C$_{12}$H$_{14}$N$_{4}$O$_{3}$ in P-1, No. 2
functional: r2SCAN+rVV10
elastic modulus c$_{45}$: 1.2 GPa
elastic modulus c$_{46}$: 1.1 GPa
elastic modulus c$_{56}$: 0.3 GPa

Sc$_{5}$Ru$_{4}$In in P4/mmm, No. 123
functional: r²SCAN
imaginary part of the interband dielectric function at 0.5 eV: 50
imaginary part of the interband dielectric function at 0.75 eV: 29
imaginary part of the interband dielectric function at 1 eV: 10
imaginary part of the interband dielectric function at 1.25 eV: 8.0
imaginary part of the interband dielectric function at 1.5 eV: 13
imaginary part of the interband dielectric function at 2 eV: 14

NbSiSb in P4/nmm
functional: r²SCAN
imaginary part of the interband dielectric function at 0.5 eV: 13
imaginary part of the interband dielectric function at 0.75 eV: 14
imaginary part of the interband dielectric function at 1 eV: 15
imaginary part of the interband dielectric function at 1.25 eV: 13
imaginary part of the interband dielectric function at 1.5 eV: 13
imaginary part of the interband dielectric function at 2 eV: 16

Sr2CoO4 in I4/mmm
functional: r2SCAN+U
remark: One compound that might be among its lowest competing phases, Sr5Co4O12 (from the Materials Project, space group P-3c1, with 126 atoms in its primitive cell), went uncalculated, so the energy above the hull may be too low
distance to the convex hull: 11 meV atom⁻¹

K$_{2}$Ge$_{4}$O$_{7}$ in P-3m1, No. 164
functional: r²SCAN
mean net atomic charge of K from Bader analysis: 0.87 e
mean net atomic charge of Ge from Bader analysis: 1.90 e
mean net atomic charge of O from Bader analysis: -1.33 e

Si(001) covered by Er$_{3}$Si$_{5}$
functional: r²SCAN
γ$_{int}$: 0.94 J m-2

BaRuIrO6 in P312
functional: r²SCAN
net spin moment: 0.0 μ_B/atom

IrAuZn in P4/nmm, No. 129, Ir-193 Mossbauer data
functional: r²SCAN
chemical isomer shift of Ir relative to iridium metal: -0.27 mm/s

Mo$_{2}$PtCo$_{5}$ in Amm2, No. 38
functional: GGA-PBEsol
remark: doubtful: two programs disagree under PBEsol
real part of the complex refractive index at 589 nm: 4.503
optical constant k at λ = 589 nm: 4.960
optical constant k at λ = 193 nm: 2.013

HgAs$_{2}$ in P-3m1, No. 164, electron transport
functional: HSE06 with spin–orbit coupling
maximum S²σ/τ at 300 K: 14 ×10¹⁰ W/(m K² s)
maximum S²σ/τ at 600 K: 48 ×10¹⁰ W/(m K² s)
maximum S²σ/τ at 900 K: 96 ×10¹⁰ W/(m K² s)

LaYO$_{2}$I$_{2}$ in P4mm, No. 99
functional: HSE06
calculated VBM–CBM gap: 4.4 eV

Ca$_{2}$Pd$_{3}$O$_{8}$ in R-3m, No. 166
functional: r²SCAN
average Bader volume of Ca: 12.4 Å³
average Bader volume of Pd: 11.5 Å³
average Bader volume of O: 13.5 Å³

Hf$_{4}$TiSn$_{3}$O$_{16}$ in P1, No. 1
functional: r²SCAN
V/N: 12 Å3/atom

Co$_{2}$AlGe in Fm-3m, No. 225, gallium at the aluminum position, 1 in 8
functional: r²SCAN
lattice constant a: 5.693 Å
mean distance between the dopant and its 8 nearest neighbours: 2.461 Å
atomic volume change ΔΩ/Ω$_{0}$: 0.238 %

RhIrZn$_{4}$Si$_{2}$ in P-6m2, No. 187
functional: r²SCAN
λ$_{dip}$ (reflectance): 540 nm
R at the reflectance dip: 40 %

paulmooreite (Pb$_{2}$As$_{2}$O$_{5}$)
functional: r²SCAN
electron effective mass for density of states calculations: 2.5 mₑ
effective density of states at the conduction band edge at 300 K: 1e+20 cm⁻³
splitting between the lowest and second-lowest conduction bands: 0.00 eV
hole effective mass: 2.9 mₑ
m$_{dh}$*: 4.8 mₑ
valence band effective density of states N$_{v}$ at 300 K: 2.6e+20 cm⁻³

W2CrMn3 in R-3m
functional: r²SCAN
ħω_p: 3.67 eV
root-mean-square Fermi velocity: 2.85 ×10⁵ m/s
ρλ: 11.6 ×10⁻¹⁶ Ω m²
plasma frequency along the direction where it is lowest: 3.65 eV
plasma frequency along the direction where it is highest: 3.72 eV
resistivity × MFP along the best axis: 10.3 ×10⁻¹⁶ Ω m²

cubic RuGe(110)/orthorhombic Si$_{2}$CN$_{4}$(100) interface
functional: r2SCAN+rVV10
work of separation: 1.31 J m-2
shortest nearest-neighbour distance across the interface: 1.94 Å
interface dipole barrier: -0.17 eV

NaZr$_{2}$PTe$_{2}$ in R-3m, No. 166
functional: GGA-PBEsol
calculated VBM–CBM gap: 0.0 eV

ScMo$_{3}$C$_{3}$ in Pm-3m, No. 221
functional: r²SCAN
formation energy per atom: -0.2 eV atom⁻¹

ScIrCoGa in F-43m
functional: BEEF-vdW
lowest zone-center optical phonon frequency (negative if imaginary): 167.3 cm^-1

CaPb$_{3}$Se$_{4}$ in Cmmm, No. 65
functional: r2SCAN+rVV10
rigidity modulus: 30 GPa
Young's modulus: 77 GPa

Sr$_{2}$CuInO$_{3}$S in P4/nmm, No. 129
functional: r2SCAN shifted to the HSE06 gap
calculated onset energy in excess of the band gap E$_{g}$: 0.12 eV
energy at which direct absorption first reaches 10 per micrometre: 3.86 eV
absorption coefficient at 589 nm from direct transitions: 0.88 per μm
limiting efficiency of a 0.5-micrometre-thick solar cell based on the direct absorption spectrum: 17.6 %

HfZr$_{2}$N$_{4}$ in Cmcm, No. 63
functional: r2SCAN with independent particles and HSE06's gap, at long wavelengths
long-wavelength birefringence in the independent-particle approximation: 0.398
long-wavelength refractive index (IPA): 3.16